Computed values

- Ba3LaRuIrO9 (P63mc): r²SCAN shifted to the HSE06 gap n∞ 2.57, electronic contribution to the dielectric constant 6.58, real refractive index (589 nm) 1.66, long-wavelength birefringence 0.479, optical birefringence at 589 nm 0.261, threshold energy for direct absorption of 1 per micrometer 1.46 eV
- GeO2 (I-4m2): r²SCAN shifted to the HSE06 gap n∞ 1.56, electronic contribution to the dielectric constant 2.44, real refractive index (589 nm) 1.58, long-wavelength birefringence 0.010, optical birefringence at 589 nm 0.010, Vd 51; vs experiment: GeO2 (P42/mnm): electronic permittivity 4.4 (along c); GeO2 (hexagonal, P3121): size of the birefringence 0.04; GeO2 (quartz, P3121): refractive index 1.735
- Br₇CsK₂Sn₂ (Imm2): r²SCAN+rVV10 shifted to the HSE06 gap n∞ 2.05, electronic contribution to the dielectric constant 4.19, real refractive index (589 nm) 2.31, long-wavelength birefringence 0.239, optical birefringence at 589 nm 0.609, threshold energy for direct absorption of 1 per micrometer 2.29 eV
- F₇NaNp₂ (C2/m): r²SCAN shifted to the HSE06 gap n∞ 1.57, electronic contribution to the dielectric constant 2.46, real refractive index (589 nm) 1.59, long-wavelength birefringence 0.044, optical birefringence at 589 nm 0.053, Vd 34
- Ta2Ir2GaSb (I-42d): r²SCAN shifted to the HSE06 gap n∞ 3.94, electronic contribution to the dielectric constant 15.6, real refractive index (589 nm) 4.77, long-wavelength birefringence 0.005, optical birefringence at 589 nm 0.078, threshold energy for direct absorption of 1 per micrometer 1.85 eV
- Cl₁₀EuSr₄ (I4/mmm): r²SCAN+rVV10 shifted to the HSE06 gap n∞ 1.66, electronic contribution to the dielectric constant 2.76, real refractive index (589 nm) 1.68, long-wavelength birefringence 0.001, optical birefringence at 589 nm 0.001, Vd 52
- BaCdPSbSr (Cmc2₁): r²SCAN+rVV10 shifted to the HSE06 gap n∞ 3.07, electronic contribution to the dielectric constant 9.42, real refractive index (589 nm) 3.62, long-wavelength birefringence 0.068, optical birefringence at 589 nm 0.201, threshold energy for direct absorption of 1 per micrometer 1.35 eV
- BrCl₂Pu (Cc): r²SCAN+rVV10 shifted to the HSE06 gap n∞ 1.80, electronic contribution to the dielectric constant 3.23, real refractive index (589 nm) 1.84, long-wavelength birefringence 0.084, optical birefringence at 589 nm 0.100, Vd 25
- MnO₆PaTi (C2/c): r²SCAN+U shifted to the HSE06 gap n∞ 2.28, electronic contribution to the dielectric constant 5.22, real refractive index (589 nm) 2.40, long-wavelength birefringence 0.304, optical birefringence at 589 nm 0.364, threshold energy for direct absorption of 1 per micrometer 2.73 eV
- Ni(BF4)F (C2/c): r²SCAN+U shifted to the HSE06 gap n∞ 1.41, electronic contribution to the dielectric constant 2.00, real refractive index (589 nm) 1.42, long-wavelength birefringence 0.026, optical birefringence at 589 nm 0.028, Vd 97
- Cl₉K₃Sb₂ (P3̄m1): r²SCAN+rVV10 shifted to the HSE06 gap n∞ 2.00, electronic contribution to the dielectric constant 3.99, real refractive index (589 nm) 2.14, long-wavelength birefringence 0.014, optical birefringence at 589 nm 0.002, Vd 7.2
- C15H22N2 (P21): r²SCAN+rVV10 shifted to the HSE06 gap n∞ 1.68, electronic contribution to the dielectric constant 2.83, real refractive index (589 nm) 1.72, long-wavelength birefringence 0.036, optical birefringence at 589 nm 0.047, Vd 25